Within r2SCAN, harmonic, at constant volume, BaNb₂O₁₁P₂ (#155) is found to have a harmonic heat capacity CV at 298 K (r2SCAN) of 275 J/(mol K).
Na₄Ni₉O₁₆Zn₃ (#2) was studied in r2SCAN, harmonic, at constant volume, where its harmonic heat capacity CV at 298 K (r2SCAN) equals 637 J/(mol K).
Within r2SCAN, harmonic, at constant volume, LiMoO₂ (#2) is found to have a harmonic heat capacity CV at 298 K (r2SCAN) of 73.6 J/(mol K).
CeTaC2 (C2/m) was studied in r2SCAN, harmonic, at constant volume, where its harmonic heat capacity CV at 298 K (r2SCAN) equals 80.0 J/(mol K).
Be₂MgP₂ (#164) was studied in r2SCAN+rVV10, harmonic, at constant volume, where its harmonic heat capacity CV at 298 K (r2SCAN) equals 99.0 J/(mol K).
Within r2SCAN+rVV10, harmonic, at constant volume, RuTe2 (Pa-3) (element: Te) is found to have a harmonic heat capacity CV at 298 K (r2SCAN) of 70.5 J/(mol K). Experimentally, it has a heat capacity of 72.42 J/(mol K) (powder, 298.15 K, adiabatic calorimetry).
Within r2SCAN, harmonic, at constant volume, C₄Mo₂ScTi (#164) (at: M) is found to have a harmonic heat capacity CV at 298 K (r2SCAN) of 141.6 J/(mol K).
C₄NbScZr₂ (#139) was studied in r2SCAN, harmonic, at constant volume, where its harmonic heat capacity CV at 298 K (r2SCAN) equals 148.0 J/(mol K).
Within r2SCAN, harmonic, at constant volume, MgZr3P4 (Pm-3m) (at: R) is found to have a harmonic heat capacity CV at 298 K (r2SCAN) of 179.2 J/(mol K).
IO₂ (#14) was studied in r2SCAN+rVV10, harmonic, at constant volume, where its harmonic heat capacity CV at 298 K (r2SCAN) equals 2.38 k_B per atom.
Within r2SCAN, harmonic, at constant volume, α-Li₂O is found to have a harmonic heat capacity CV at 298 K (r2SCAN) of 51.3 J/(mol K). When it is measured, the heat capacity is 53.48 J/(mol K) (298 K).
Within r2SCAN, harmonic, at constant volume, double perovskite Na₂O₆TeTi is found to have a harmonic heat capacity CV at 298 K (r2SCAN) of 192 J/(mol K).